1. Cs4Pu3O12 (C2/m): r2SCAN density ρ 6.22 g cm⁻³, formation energy with respect to competing phases 35 meV atom⁻¹, cohesive energy of the solid 4.84 eV/atom
2. Mn1 O4 Tl2 (Fd-3m): r²SCAN+U density ρ 8.67 g cm⁻³, density of states at the Fermi energy 0.01 per eV per atom
3. Nb4 Ni1 S8 (P63/mmc): r2SCAN density ρ 4.91 g cm⁻³, formation energy with respect to competing phases -8 meV atom⁻¹, cohesive energy of the solid 5.36 eV/atom, density of states at the Fermi energy 0.31 per eV per atom
4. Re1 Ta2 Te2 (I4/mmm): r²SCAN+rVV10 density ρ 12.24 g cm⁻³, formation energy with respect to competing phases 363 meV atom⁻¹, cohesive energy of the solid 6.03 eV/atom, density of states at the Fermi energy 0.59 per eV per atom
5. B1 H5 Mg1 (I212121): r2SCAN density ρ 0.61 g cm⁻³, formation energy with respect to competing phases 29 meV atom⁻¹, cohesive energy of the solid 3.02 eV/atom
6. β-MnS (F-43m): PBE density ρ 3.52 g cm⁻³, formation energy with respect to competing phases 23 meV atom⁻¹, cohesive energy of the solid 4.11 eV/atom [experiment: density 3.3 g/cm³ (β, cubic, 298 K); MnS (Fm-3m): cohesive energy 773.7 kJ/mol (298 K)]
7. Al1 Ca1 H1 Si1 (P3m1): PBEsol density ρ 2.381 g cm⁻³, nearest-neighbor distance averaged over all atoms 2.091 angstrom, a 4.127 angstrom, c 4.546 angstrom, mean distance between the calcium site and the 3 closest atoms 2.403 angstrom [experiment: a = 4.133, c = 4.761 Å (powder)]
8. B1 CsH: r2SCAN density ρ 3.43 g cm⁻³, formation energy with respect to competing phases -63 meV atom⁻¹, cohesive energy of the solid 1.77 eV/atom [experiment: density 3.42 g/cm³ (rock salt, direct determination), cohesive energy 82 kcal/mol, or 1.78 eV per atom]
9. Al2 B1 Be1 Y1 (I4mm): r2SCAN density ρ 3.79 g cm⁻³, cohesive energy of the solid 4.62 eV/atom, density of states at the Fermi energy 0.086 per eV per atom
10. Li3TaO4 (C2/m): r2SCAN density ρ 6.00 g cm⁻³, cohesive energy of the solid 5.72 eV/atom
11. sulvanite Cu3NbTe4 (P-43m): r²SCAN+rVV10 density ρ 6.40 g cm⁻³, formation energy with respect to competing phases -77 meV atom⁻¹, cohesive energy of the solid 3.98 eV/atom
12. KNaSi2 (C2/c): r2SCAN density ρ 1.70 g cm⁻³, formation energy with respect to competing phases -2 meV atom⁻¹, cohesive energy of the solid 2.92 eV/atom
13. Ag1 Ba1 Cu1 Te2 (P21/c): r²SCAN+rVV10 density ρ 6.83 g cm⁻³, formation energy with respect to competing phases 12 meV atom⁻¹, cohesive energy of the solid 3.80 eV/atom
14. Eu2 Ir1 Rh1 (Fm-3m): r2SCAN density ρ 11.79 g cm⁻³, formation energy with respect to competing phases 163 meV atom⁻¹, cohesive energy of the solid 4.55 eV/atom, density of states at the Fermi energy 1.54 per eV per atom
15. C2 N2 O2 Zn1 (C2/m): r²SCAN+rVV10 density ρ 2.97 g cm⁻³, formation energy with respect to competing phases 191 meV atom⁻¹, cohesive energy of the solid 5.25 eV/atom
16. BaSrTiO4 (P21): r2SCAN density ρ 4.18 g cm⁻³, formation energy with respect to competing phases 85 meV atom⁻¹, cohesive energy of the solid 6.07 eV/atom